* Ti2Si [#194]: r²SCAN states at the Fermi level 0.11 per eV per atom
* MgZn5S4Se2 [#156], +2% biaxial strain in the (0001) plane, other dimensions held: DD-PBE0 computed smallest direct gap 2.844 eV
* Sc2PtIn8 [P4/mmm]: r²SCAN resistivity times mean free path along worst axis 30.7 ×10⁻¹⁶ Ω m²
* MnP-type palladium monosilicide [#62]: GGA-PBEsol elastic Debye temperature 408.4 K
* VF5 (vanadium pentafluoride) [#62]: r²SCAN+rVV10 (remark: without LO-TO splitting) highest zone-center phonon frequency 847 cm-1
* TlSmS2 [#166]: r²SCAN+rVV10 nearest neighbours (Sm–S) 2.81 Å, nearest neighbours (Tl–S) 3.22 Å
* LaZrIn6 [P4/mmm]: r²SCAN permittivity at 633 nm (ε1) -8.3, permittivity at 633 nm (ε2) 28
* K2UB2O7 [#15]: r²SCAN mean Bader basin volume (K) 19.6 Å³, mean Bader basin volume (U) 14.7 Å³, mean Bader basin volume (B) 1.7 Å³, mean Bader basin volume (O) 17.1 Å³
* Fe10O11 [#2]: r²SCAN+U shifted to the HSE06 gap refractive index at 589 nm (at 38° from a) 2.33, refractive index at 589 nm (at 43° from c) 2.83, refractive index at 589 nm (at 41° from b) 3.01
* Ca2Co3O8 [P-1], at 600 K: r²SCAN+U lattice thermal conductivity 8.0 W/(m K), isotopically pure lattice thermal conductivity 8.0 W/(m K), lattice thermal conductivity in 100 nm grains 5.9 W/(m K), lattice thermal diffusivity 2.4 mm²/s, isochoric heat capacity 3.41 MJ/(m³ K), heat capacity weighted anharmonic linewidth percent of frequency 1.7
* AgAlCl5 [#15]: r²SCAN+rVV10 mean electron effective mass 2.50 m_e
* Sr2ZrIrO6 [#225]: r²SCAN states at the Fermi level 0.30 per eV per atom
* HfO2 (hafnium oxide) [#205]: r²SCAN volume 11.4 Å³/atom; vs experiment: HfO2 (P21/c): volume 11.53 Å³/atom (diffraction)
* Zr3Fe2Si3 [#63]: r²SCAN highest mode slope 4.3 cm-1/GPa, highest mode Gruneisen parameter 1.54, least Gruneisen parameter of modes from 50 cm-1 0.8, bulk modulus 146 GPa
* α-quartz germanium dioxide [#152], N–Hf complex (N_O–Hf_Ge): r²SCAN lowest energy found relative to the nearest pair (charge -1, 3.39 Å apart) -0.75 eV, lowest energy found relative to the nearest pair (charge -1, 3.42 Å apart) -1.19 eV, lowest energy found relative to the nearest pair (charge -1, 3.63 Å apart) -0.63 eV, lowest energy found relative to the nearest pair (charge -1, 4.08 Å apart) -0.57 eV
* SrPbSnBr6 [#102], 119Sn Mössbauer parameters: r²SCAN+rVV10 isomer shift against CaSnO3 or SnO2 (Sn) 4.24 mm/s, quadrupole splitting (Sn) 0.16 mm/s, field gradient Vzz (Sn) -1.83 ×10²¹ V/m², field gradient's asymmetry (Sn) 0.38
* Cu4Te2SeS [#121]: r²SCAN+rVV10 net magnetic moment 0.00 μB/atom
* WTeS/MoSi2N4 van der Waals heterostructure: r²SCAN+rVV10 with HSE06 band edges (remark: this method failed a lab check: barrier for holes) hole barrier from the lower sheet into the upper 0.034 eV
* NaIrAs [#129]: r²SCAN colour CIELAB (L*) 66, colour CIELAB (a*) -3, colour CIELAB (b*) -4, colour CIELAB (C*) 5
* zinc-blende InP [F-43m]: HSE computed least direct gap 1.35 eV; vs experiment: band gap 1.34 eV (298 K)
* Ca(BF4)2 (calcium tetrafluoroborate) [#12]: r²SCAN elastic constant (C11) 45.1 GPa, elastic constant (C12) 14.4 GPa, elastic constant (C13) 3.3 GPa, elastic constant (C22) 67.1 GPa, elastic constant (C23) 9.0 GPa, elastic constant (C33) 6.1 GPa
* chalcopyrite-type zinc tin antimonide, +2.4% uniaxial strain along [110]: r²SCAN volume 31.9 Å³/atom
* Ga2Te2Se [#9], hole carriers: HSE06 + spin-orbit coupling Seebeck coefficient at 900 K (doping 1e+18 per cm³) 619 μV/K, Seebeck coefficient at 900 K (doping 1e+19 per cm³) 423 μV/K, Seebeck coefficient at 900 K (doping 1e+20 per cm³) 240 μV/K, Seebeck coefficient at 900 K (doping 1e+21 per cm³) 96 μV/K
* LiLaBe2H8 [#147]: r²SCAN + spin-orbit coupling r2SCAN gap with the coupling 3.68 eV